crystal & space group & theory & bulk modulus B$_{0}$ [GPa] & lab value \\
\hline
Ba5VN5 & C2/m & r2SCAN+rVV10 & 32 & - \\
Gd4Te7 & P-42m & r²SCAN & 57 & - \\
galena (PbS) & - & r2SCAN+rVV10, Reuss's bound at 300 K & 56 & bulk modulus = 51 GPa (alpha, rock salt (B1), angle-dispersive powder XRD in DAC) \\
NiAuZn & P21/m & r²SCAN & 150 & - \\
orthorhombic CuIrPtZr & No. 47 & r²SCAN & 220 & - \\
triclinic AlInMgSSe$_{3}$ & No. 1 & PET-OMAD-S (machine-learned potential) & 31 & - \\
trigonal CaPb$_{2}$Te$_{3}$ & No. 164 & r²SCAN & 41 & - \\
monoclinic ClCsO$_{3}$U & No. 11 & r²SCAN & 25 & - \\
orthorhombic CaO$_{3}$Zr & - & r2SCAN+D4 & 165 & bulk modulus = 154 GPa (high-pressure diffraction) \\
orthorhombic AsOY & No. 44 & r²SCAN & 96 & - \\
trigonal N$_{3}$TaW$_{2}$ & No. 152 & r²SCAN & 337 & - \\
tetragonal O$_{4}$PTb & - & RPBE, Reuss's bound, as under hydrostatic pressure & 110 & - \\
tetragonal Nb$_{2}$Si$_{2}$Ta & No. 127 & MACE-MPA-0 (machine-learned potential) & 230 & - \\
hexagonal BeCrDy$_{3}$S$_{7}$ & No. 173 & r²SCAN & 62 & - \\
orthorhombic Ca$_{6}$Ga$_{5}$Zn & No. 65 & r²SCAN & 42 & - \\
monoclinic C$_{3}$Nb$_{2}$Zr$_{2}$ & No. 12 & r²SCAN & 206 & - \\
ScCuBe3Zn & P-6m2 & r²SCAN & 116 & - \\
monoclinic Cu$_{2}$Li$_{2}$NaO$_{4}$ & No. 12 & r²SCAN & 78 & - \\
FeNi3Zn2 & P4/mmm & r²SCAN & 170 & - \\
cubic MgPdRuSn & No. 216 & r²SCAN & 153 & - \\
trigonal MoS$_{6}$TiW & No. 156 & rVV10 & 55 & - \\
orthorhombic Cd$_{2}$Mg$_{2}$S$_{5}$Zn & No. 44 & PBEsol & 63 & - \\
rhombohedral AlBiSe$_{2}$ & No. 166 & r2SCAN+rVV10 & 66 & - \\
tetragonal CoGaNi$_{2}$ & No. 123 & r²SCAN & 192 & - \\